Calculations on rhombohedral Ti₁₇S₂₀ (R3m, no. 160) with r2SCAN (remark: the magnetic order is undecided) yield a net magnetization of 0.1 μB per atom.

Calculations on tetragonal Ga₅Rh₄Ru (P4/mmm, no. 123) with r2SCAN yield a number of electrons in occupied 4d states per Ru atom of 7.5, a mean energy of the filled ruthenium 4d states measured from the Fermi level of -2.24 eV, a number of electrons in occupied 4d states per Rh atom of 8.4, a mean energy of the filled rhodium 4d states measured from the Fermi level of -3.08 eV, a number of electrons in occupied 4s states per Ga atom of 1.0 and a mean energy of the filled gallium 4s states measured from the Fermi level of -8.05 eV.

Calculations on orthorhombic Pd₃Ca₂As₅ (Ibam, no. 72) with r2SCAN yield an intensity reflection coefficient at 450 nm of 45 %, an intensity reflection coefficient at 550 nm of 49 %, an intensity reflection coefficient at 633 nm of 53 % and an intensity reflection coefficient at 650 nm of 54 %.

Calculations on tetragonal Ga₄AuPd₃Y₂ (P4̄m2, no. 115) with r2SCAN yield an interband part of Im ε(ω) at a photon energy of 3 eV of 5.6 and an interband part of Im ε(ω) at a photon energy of 5 eV of 6.8.

Calculations on KNaZn2As2 (P-3m1) with PET-OMat-S (machine-learned potential) yield a lowest zone-center optical phonon frequency (negative if imaginary) of 44.45 cm^-1.

With r2SCAN, we obtain for tetragonal RuMg₂La₂ (I4/mmm, no. 139) an ωp of 4.34 eV, a r.m.s. Fermi speed of 5.17 ×10⁵ m/s, an interconnect figure of merit ρλ of 14.7 ×10⁻¹⁶ Ω m², a minimum plasma frequency of 3.15 eV, a max. plasma freq. of 4.82 eV and a ρ × λ (best axis) of 12.4 ×10⁻¹⁶ Ω m².

With r2SCAN + spin-orbit coupling, we obtain for tetragonal ordered AlSb₀.₅P₀.₅ (I4̄2d, no. 122) a σ/τ at zero doping and T = 900 K of 0.0013 ×10¹⁸ per Ω m s.

With r2SCAN, we obtain for a (001)-oriented orthorhombic ReBa₂O₅ surface (Pnma, no. 62) (Ba termination above O, from the bulk band edges) (remark: The ionisation energy lies outside the usual range, so it may be wrong) an E_vac − E_VBM of 1.4 eV.

With r2SCAN + spin-orbit coupling, we obtain for electrons in Ca3ZnGe5O14 (P321) a Seebeck coefficient S at T = 900 K and doping concentration 1e+18 cm⁻³ of -518 uV/K, a Seebeck coefficient S at T = 900 K and doping concentration 1e+19 cm⁻³ of -322 uV/K and a Seebeck coefficient S at T = 900 K and doping concentration 1e+20 cm⁻³ of -144 uV/K.

With r2SCAN + spin-orbit coupling, we obtain for electrons in AuAsS (Pca21) (remark: The undoped crystal's own electrons and holes change the coefficient by 10 μV/K or more up to 10¹⁸ per cm³ at 600 K and up to 10¹⁹ at 900 K, and the second set's often at heavier doping and lower temperature too. Those values hang on the gap, and on giving electrons and holes the same relaxation time. r2SCAN usually makes a gap too narrow. HSE06 gives these bands a gap of 0.84 eV) a Seebeck coefficient S at T = 900 K and doping concentration 1e+18 cm⁻³ of -36 uV/K, a Seebeck coefficient S at T = 900 K and doping concentration 1e+19 cm⁻³ of -251 uV/K, a Seebeck coefficient S at T = 900 K and doping concentration 1e+20 cm⁻³ of -239 uV/K and a Seebeck coefficient S at T = 900 K and doping concentration 1e+21 cm⁻³ of -109 uV/K.

With N12, we obtain for pyrochlore gadolinium stannate a net magnetization of 1.3 μB per atom.

Calculations on a (011)-oriented monoclinic MnLaTeO₆ surface (C2/c, no. 15) (2 O termination above 2 O and MnTe) with r2SCAN+U yield an outward relaxation of surface O atoms relative to the slab center of -0.05 angstrom.

With r2SCAN+rVV10, we obtain for BaMg₂Bi₂(0001) (P3̄m1) grown on ZnTe(110) (F4̄3m) a separation work of 0.497 J m-2, a minimum distance across the interface d_min of 2.75 angstrom and an interface dipole potential of -0.762 eV.

With r2SCAN+rVV10, we obtain for SbI3 (P-31m) an elastic tensor component C33 of 19.03 GPa, an elastic tensor component C44 of 4.14 GPa and a Poisson's ratio (Voigt–Reuss–Hill average) of 0.266.

With HSE06+BSE, we obtain for CaFeBiHfO6 (R3) (remark: not the ground state) a lowest direct exciton binding energy of 0.581 eV, a lowest bright exciton energy of 2.922 eV and a refractive index at λ = 589 nm from the Bethe–Salpeter equation of 2.368.

With r2SCAN+rVV10, we obtain for triclinic C₂₄H₃₄N₂O₁₂ (P1̄, no. 2) an effective hole mass parallel to b of 3.3 m_e.

With r2SCAN, we obtain for rhombohedral SrPF₆Cl (R3m, no. 160) a me* of 0.55 m_e.

With r2SCAN+rVV10, we obtain for tetragonal Pb₄ZrTi₃O₁₂ (PZT 25/75) (I4mm, no. 107) a bulk modulus B of 107 GPa.

Calculations on orthorhombic PbKBrF₂ (Cmcm, no. 63) with r2SCAN shifted to the HSE06 gap yield a refractive index n (λ → ∞) of 1.81, an electronic dielectric constant of 3.26, an optical constant n at 589 nm of 1.85, an optical birefringence (λ → ∞) of 0.032, a double refraction for 589 nm light of 0.038 and an Abbe coefficient of 27.

Calculations on tetragonal CuPdZr₂ (P4/mmm, no. 123) with HSE06 yield an electronic DOS in a window of about ±0.2 eV centered on the Fermi energy of 0.639 states/eV per atom and an avg. Fermi velocity vF of 4.465 10⁵ m/s.

With r2SCAN+rVV10, we obtain for monoclinic La₂PbI₈ (C2/m, no. 12) a ΔE_hull of 28 meV/atom, a cohesion energy of 3.57 eV per atom, a crystal density of 5.49 g cm⁻³ and an energy of formation including the spin-orbit interaction of -1.425 eV per atom.

Calculations on cubic Li₂O (lithium oxide) (Fm3̄m, no. 225) with PBEsol (remark: without LO-TO splitting) yield an ω_max(Γ) of 539 cm^-1. Measurements on Li2O (Fm-3m) find a highest zone-centre phonon of 520 cm⁻¹ (antifluorite, powder, Raman spectroscopy).

Calculations on kesterite-type CZTSe (-1% uniaxial strain along [100]) with r2SCAN (remark: doubtful: the gap is so narrow that the bands may be crossed or inverted) yield a calculated minimum direct band gap of 0.099 eV. In experiments on unstrained Cu2ZnSnSe4 (I-4), the band gap is 1.0 eV (direct).

Calculations on rhombohedral Zn₅CdMgSe₇ (R3m, no. 160) with MACE-MPA-0 (machine-learned potential) yield a lowest zone-center optical phonon frequency (negative if imaginary) of 22.97 cm^-1.

With r2SCAN, we obtain for CrB-type YbSi a ρ × λ (worst axis) of 23.1 ×10⁻¹⁶ Ω m².

With r2SCAN, we obtain for hexagonal Al₃Ti₅Hf (P6₃/mcm, no. 193) (remark: metallic, and in good metals electrons carry most of the heat) a Pugh ratio (K/G) of 1.55, a longitudinal speed of sound of 6.24 km/s, a shear-wave speed cs of 3.68 km/s, an average elastic wave velocity vm of 4.07 km/s, a Debye temperature (ΘD) of 471 K and a κph,min of 1.1 W m⁻¹ K⁻¹.

With r2SCAN+U, we obtain for orthorhombic RbMn₄P₃O₁₂ (Pnnm, no. 58) a maximum integrated spin magnetization within an atomic sphere of 4.23 Bohr magnetons, an avg. spin splitting (VBM − 1 eV to VBM) of 0.002 eV, a mean spin-splitting energy over the first 1 eV of the unoccupied bands of 0.008 eV and an E(best non-AM order) − E(best AM order) of 0.0 meV per magnetic atom.

With r2SCAN, we obtain for TiPt4Al (Cmmm) an atomic volume of 15 Å³ per atom.

Calculations on orthorhombic In₄Au₂CaSr (Amm2, no. 38) with r2SCAN yield an intensity reflection coefficient at 450 nm of 62 %, an intensity reflection coefficient at 550 nm of 58 %, an intensity reflection coefficient at 633 nm of 56 % and an intensity reflection coefficient at 650 nm of 56 %.

With r2SCAN, we obtain for cristobalite-type phosphorus oxynitride (I2₁2₁2₁, no. 24) (at 300 K) a median phonon MFP for thermal transport of 58 nm, a median group velocity vg of the heat carriers of 5.3 km/s and a median lifetime of heat-carrying phonons of 10 ps.

Calculations on Ir-193 Moessbauer spectrometry of tetragonal GaPdIrSc (I4̄m2, no. 119) with r2SCAN yield a δIS (Ir, rel. to Ir metal) of 0.12 mm/s.

Calculations on a (001)-oriented tetragonal GaMnGe surface (I4/mmm, no. 139) (23.0 Å film) with PBEsol+DMFT yield a largest lasting magnetic moment of any d shell in the paramagnetic regime of 2.166 Bohr magnetons and a max. d-shell μ_inst of 2.738 Bohr magnetons.